DFT results

r2SCAN predicts that RbLiInF5 [C2/c] has a mean Rb Bader volume of 25.9 Å^3, a mean Li Bader volume of 3.2 Å^3, a mean In Bader volume of 11.2 Å^3 and a mean F Bader volume of 17.6 Å^3.
In experiments on RhMn (Pm-3m), the volume is 14.20 Å³/atom (diffraction). r2SCAN gives RhMn [Pm3̄m, no. 221] an atomic volume of 14 Å3/atom.